CsNaIn2Si2 (P4mm)
functional: vdW-DF2
atomic volume: 34.6 Å³ per atom

Cs₃NdCl₆ (#57)
functional: r2SCAN+rVV10
atomic volume: 35.5 Å³ per atom
measured: volume 36.60 Å³/atom (diffraction)

La6GeSb2 (Amm2)
functional: r2SCAN+rVV10
atomic volume: 32.0 Å³ per atom

C₁₁H₁₃N₃O₉Zn (#2)
functional: r2SCAN+rVV10
atomic volume: 9.4 Å³ per atom

La₄CoBi (#12)
functional: r2SCAN meta-GGA
atomic volume: 30.9 Å³ per atom

LaAu₄Ag (#216)
functional: HSE06 hybrid DFT
atomic volume: 20.6 Å³ per atom

Rh₄Fe (#166)
functional: DFT (PBEsol)
atomic volume: 13.1 Å³ per atom

Ge₃BrCl₅ (#12)
functional: r2SCAN+rVV10
atomic volume: 27.3 Å³ per atom

Ta₄NbGeB₂ (#140)
functional: r2SCAN meta-GGA
atomic volume: 14.2 Å³ per atom

CdHgZn₆Te₈ (#8)
functional: r2SCAN meta-GGA
atomic volume: 30.2 Å³ per atom

PbHg2ZnTe4 (R3m)
functional: PET-OMAD-S (machine-learned potential)
atomic volume: 35.4 Å³ per atom

LaAlGe (#194)
functional: r2SCAN meta-GGA
atomic volume: 23.7 Å³ per atom
measured: LaAlGe (I41md): volume 23.23 Å³/atom (diffraction)